DFT results

We ran r2SCAN on SrAuO2 (space group C2/m, #12) and found that its static k value is 14.

When Rb2Po (space group I4/mmm, #139) is calculated with r2SCAN+D3(BJ)-ATM, the static k value is 6.

We ran PBEsol on calcium silicon nitride (space group P4/nmm, #129) (remark: doubtful) and found that its static k value is 22.

When CaSc2ZrO6 (space group R3, #146) (strained +1.2% in shear between [11-20] and [0001]) is calculated with r2SCAN, the static k value is 18.

When BaSrMo2O8 (space group I-4m2, #119) is calculated with r2SCAN, the static k value is 7. Measurements on BaSrMo2O8 (alloy, I41/a) find a static permittivity of 10.58 (95% dense, 295 K, dielectric measurement at 5 MHz).

When BeLi2Cl4 (space group I-42m, #121) is calculated with PBEsol, the static k value is 5.

When SrPb5Te6 (space group C2/m, #12) (at a pressure of 4.5 GPa) is calculated with PBEsol (remark: doubtful), the static k value is 60.

We ran r2SCAN and PBEsol+U on stannite copper cobalt tin sulphide and found that its static k value is 15.

We ran HSE06 on Ba3Sc2O6 (space group I4/mmm, #139) and found that its static k value is 20.

When Zn2Ge2As3P (space group C2, #5) is calculated with r2SCAN, the static k value is 14.

When AlIn3O4F4 (space group P3m1, #156) is calculated with PBEsol, the static k value is 9.

We ran r2SCAN on GeSi3O8 (space group P3221, #154) and found that its static k value is 5.